First-principles data

1. Hf2AgAuIn2 (P-4m2): r²SCAN mass density 11.13 g/cm^3, crystal binding energy relative to isolated atoms 4.24 eV/atom
2. aluminum (Fm-3m): PBE near-Fermi-level density of states (DOS, window half-width ≈ 0.2 eV) 0.390 states/eV per atom, Fermi-surface average of vF 14.97 10⁵ m/s
3. LiZn3 (P63/mmc): PW91 (remark: doubtful: it includes the strain energy of another functional's geometry) ΔH_mix from the P63/mmc end members Li and Zn -182.0 meV atom⁻¹
4. CaPt2B (P6222): r²SCAN solar-weighted absorptance of a planar surface 44 %, plasmonic quality factor −ε1/ε2 at 633 nm 0.00, reflectance at 633 nm 54 %, visible light transmittance of a film 10 nm thick 25 %, reflectivity difference ΔR between polarisations at λ = 633 nm 9 points
5. InGaAsSb (11-20) surface (P3m1), t_film = 8.6 Å: PBEsol mean nearest-neighbour (NN) spacing 2.558 Å, separation of the film's two opposite outermost atomic planes 7.590 Å, smallest interatomic separation 2.452 Å
6. RbHg2 (Imma): PBEsol with the coupling to phonons electronic heat capacity coefficient γel 6.56 mJ/(mol K²)
7. LiAl(CO3)2 (C2/c): HSE06 atomic volume 9.0 Å³ per atom
8. DyIrSb (P-62m): PBE ΔEf -0.85 eV/atom
9. CoAuSe2Br4 (Fdd2), gap: HSE06, wavelength: 589, thickness: 500: r2SCAN+rVV10 with independent particles and HSE06's gap, where absorption reaches 1 per μm (remark: by direct transitions alone, 0.11 eV above the indirect gap) optical absorption edge taken at α = 1 μm⁻¹ 1.41 eV
10. B2 AlRu (Pm-3m): PBEsol compression modulus 221 GPa [lab value: bulk modulus = 208 GPa]
11. β-Li2TiO3 (C2/c): r2SCAN+U mass density 3.44 g/cm^3, E_hull (compound itself excluded from the hull) -55 meV atom⁻¹ [lab value: density = 3.43 g/cm³]
12. WMoTe4 (Cm): LDA (remark: doubtful: it includes the strain energy of another functional's geometry) ΔEf -0.17 eV/atom
13. Sn3ZnO4 (Pmm2), sheet, 1 layer: PBE+D3(BJ) cleavage energy Ecl 0.40 J m⁻²
14. rutile stannic oxide (P42/mnm), at 6 GPa: LDA atomic volume 11.6 Å³ per atom [lab value: SnO2 (P42/mnm) at ambient pressure: volume = 11.91 Å³/atom (diffraction)]
15. Ba2ZnTeO6 (Fm-3m): r²SCAN conduction-band density of states effective mass 0.24 mₑ, minimum directional electron effective mass 0.25 mₑ, electron effective mass in the heaviest direction 0.25 mₑ, energy of the next band above the CBM at the same k-point, relative to the CBM 4.21 eV, hole density-of-states effective mass 7.15 mₑ, smallest principal effective mass of holes 2.21 mₑ
16. LuCuGeSe4 (Imma): r2SCAN+rVV10 mass density 6.45 g/cm^3, crystal binding energy relative to isolated atoms 4.17 eV/atom, density of states at the Fermi energy 0.26 per eV per atom
17. MnCr2O2F4 (P42/mnm): r2SCAN+U+rVV10 ΔEf -2.67 eV/atom
18. U3Pt7 (I4/mmm): r²SCAN (remark: the crystal is unstable) negative of the reaction energy with ice 1.89 eV per molecule
19. Mn4PCl5 (I41/amd): r2SCAN+U epitaxial strain on Ni(001) (best simple symmetry-preserving lattice match) 5.1 %
20. YNi (Cmcm): r²SCAN ΔEf -0.37 eV/atom
21. Li2Hg3PbBi4 (P4mm): r2SCAN+rVV10 mass density 10.47 g/cm^3, crystal binding energy relative to isolated atoms 2.00 eV/atom, density of states at the Fermi energy 0.366 per eV per atom
22. Sc2Ti2O7 (Fd-3m): MS2 (remark: doubtful) harmonic mean of the directional hole effective masses 1.052 mₑ
23. LuHgSn (F-43m): LDA atomic volume 25.0 Å³ per atom
24. Li3AuO (Pm-3m): MACE-MPA-0 (machine-learned potential) atomic volume 12.8 Å³ per atom
25. Tb2Re2C3 (C2/m): PET-OMat, quasi-harmonic to first order, on a structure that the potential relaxed and DFT didn't mean linear thermal expansivity at 300 K calculated with a machine-learned force field (MLFF) 6.3 ppm/°C, MLIP-predicted mean CLTE, 300 K to 1000 K 7.2 ppm/°C, MLIP-predicted mode-averaged Gruneisen parameter at T = 300 K 1.31, thermal pressure coefficient at 300 K from a machine-learning potential 2.94 MPa/K
26. L12 YIn3: PBEsol Drude ħω_p (rms average over x, y and z) 6.440 eV, directionally averaged resistivity–mean free path product 10.78 10⁻¹⁶ Ω m², Hill-averaged Poisson ratio 0.291, vL (polycrystal) 3.692 km s⁻¹, transverse wave speed cT in a polycrystalline solid 2.003 km s⁻¹, θD from the mean sound velocity 231.3 K
27. palladium (Fm-3m), -1.2% strain applied along the [001] axis: PBEsol calculated band gap Eg 0.00 eV [lab value: unstrained Pd (Fm-3m): band gap = 0 eV (a metal, no gap)]
28. RbAgSiP2 (Cccm): HSE06 calculated smallest direct band-gap energy Eg,dir 1.23 eV
29. NaLiAs2Te4 (R-3m): HSE06 calculated smallest direct band-gap energy Eg,dir 1.32 eV
30. sodium hexafluorophosphate (0 0 1) surface (Fm-3m), t_film = 11.7 Å: PBE conduction band minimum below the vacuum level 2.19 eV
31. K2BaCdAs2 (Pmc21): r2SCAN with spin-orbit coupling r2SCAN spin splitting at the valence band maximum 41 meV, r2SCAN-calculated Rashba SOC parameter α of the VB edge 0.60 eV Å, fraction of the valence-band-edge spin texture along a single axis (r2SCAN) 100 %, overall single-axis fraction of the VBM spin texture (r2SCAN) 100 %, conduction-band-edge spin splitting calculated with r²SCAN 1 meV
32. Hg2SO4 (P1): r2SCAN+rVV10 ΔEf -1.04 eV/atom [lab value: Hg2SO4 (P2/c): formation enthalpy = -740 kJ/mol, or -1.1 eV/atom (298.15 K, CODATA evaluation of measurements)]